Q: What does DFT (PBE) give for sodium monoxide (Na2O) (Fm-3m)?
A: The theoretical band gap is 1.92 eV.

In experiments on LuVO4 (I41/amd), the band gap is 3.79 eV (normal-incidence reflectance maximum).
Q: What does HSE06 hybrid DFT give for zircon lutetium vanadate?
A: The theoretical band gap is 4.45 eV.

Measurements on unstrained PbTe (Fm-3m) find a band gap of 0.29 eV (powder, diffuse reflectance).
Q: What does GW (G0W0@PBE) give for lead monotelluride (PbTe) (Fm-3m) (on the lattice of CaTe)?
A: The theoretical band gap is 0.72 eV.

Task: estimate the r2SCAN meta-GGA result for UO2(O2)·4H2O (C2/c).
Answer: theoretical band gap 2.49 eV

Q: What does DD-r2SCANH with spin-orbit coupling give for CaGeF6 (R-3)?
A: The theoretical band gap is 13.30 eV.

Q: What does r2SCAN meta-GGA give for PtCaLiSb (F-43m)?
A: The theoretical band gap is 0.00 eV.

In the lab, BaMgF4 (Cmc21) shows an optical gap of 9.5 eV (absorption onset from transmission and excitation spectra).
Task: estimate the HSE06 hybrid DFT result for barium magnesium tetrafluoride (BaMgF4) (Cmc21).
Answer: theoretical band gap 9.44 eV

Task: estimate the DFT-LDA result for antifluorite Li2Se (Fm-3m) (+0.5% biaxial strain in the (001) plane).
Answer: theoretical band gap 2.72 eV

In experiments on CsIO3 (R3m), the band gap is 4.2 eV (powder).
Task: estimate the G0W0 with spin-orbit coupling result for caesium iodate (CsIO3) (R3m).
Answer: theoretical band gap 5.02 eV

In the lab, TeO2 (Pbca) shows an optical gap of 3.7 eV (optical absorption).
Q: What does r2SCAN+rVV10 give for beta-TeO2 (Pbca)?
A: The theoretical band gap is 2.56 eV.

Task: estimate the HSE06 hybrid DFT result for CuLa2CsSe6 (C2/m).
Answer: theoretical band gap 0.76 eV

Experiment gives bulk InN (zincblende, F-43m) a band gap of 0.61 eV (direct).
Task: estimate the DFT (PBE) result for the (110) surface of InN (F-43m) (10.7 Å film).
Answer: theoretical band gap 0.41 eV

Experimentally, Zn2SiO4 (willemite, R-3) has a band gap of 5.4 eV.
Task: estimate the AM05 result for spinel zinc orthosilicate.
Answer: theoretical band gap 2.51 eV

Task: estimate the DD-RSH-CAM with spin-orbit coupling result for AgCs4H3 (Pm-3m).
Answer: theoretical band gap 1.94 eV

Task: estimate the HSE06 hybrid DFT result for Pb2TeI2 (P3m1).
Answer: theoretical band gap 1.82 eV

Task: estimate the HSE06@PBE result for Sn3Ge3N8 (Pm).
Answer: theoretical band gap 1.93 eV

Q: What does RPBE give for B2AlNP2 (Imm2)?
A: The theoretical band gap is 0.00 eV.

Measurements on CdAs2 (I4122) find a band gap of 1.0 eV (tetragonal).
Task: estimate the r2SCAN+D4 result for cadmium diarsenide (CdAs2) (I4122).
Answer: theoretical band gap 0.61 eV

Q: What does HSE06 hybrid DFT give for TiNd2O2Se3 (Cmcm) (remark: 4f levels left out)?
A: The theoretical band gap is 0.83 eV.

In experiments on unstrained C (graphite, P63/mmc), the band gap is 0.0 eV (0 K).
Q: What does HSE03 give for graphite (carbon) (P63/mmc) (-1% biaxial strain in the (0001) plane)?
A: The theoretical band gap is 0.00 eV.

In experiments on unstrained VB2 (P6/mmm), the band gap is 0 eV (a metal, no gap).
Task: estimate the LDA+SOC result for vanadium diboride (VB2) (P6/mmm) (on the lattice of TaB2).
Answer: theoretical band gap 0.00 eV

Task: estimate the HSE06+D3 result for Cd2Na3Cl7 (R-3m).
Answer: theoretical band gap 4.29 eV

Q: What does DFT (PBEsol) give for AlScCu2O4 (P-6m2) (+3% biaxial strain in the (11-20) plane, other dimensions held)?
A: The theoretical band gap is 1.55 eV.

Q: What does DD-r2SCANH with spin-orbit coupling give for Sc2ZnO4 (Fd-3m)?
A: The theoretical band gap is 5.95 eV.

Task: estimate the HSE06 hybrid DFT result for KBiCo2O6 (P312).
Answer: theoretical band gap 3.25 eV

Task: estimate the r2SCAN meta-GGA result for AuRb3C4 (I4/mmm).
Answer: theoretical band gap 2.68 eV

Q: What does r2SCAN meta-GGA give for a sheet of Si2Ge2H?
A: The theoretical band gap is 0.70 eV.

Experimentally, Co2MnGe (Fm-3m) has a band gap of 0 eV (L21 Heusler, metallic, no gap).
Q: What does DFT (PBE) give for Co2MnGe (Fm-3m)?
A: The theoretical band gap is 0.00 eV.

Q: What does HSE06 hybrid DFT give for ReNa2NCl4 (Imm2)?
A: The theoretical band gap is 2.12 eV.

Task: estimate the an optimally tuned hybrid with spin-orbit coupling result for Ba4Sb2ICl (R-3m).
Answer: theoretical band gap 1.75 eV

Task: estimate the r2SCAN meta-GGA result for InSr3P3 (Pnma).
Answer: theoretical band gap 1.12 eV

Q: What does revPBE give for Mo3NbHf2N6 (P-62m)?
A: The theoretical band gap is 0.00 eV.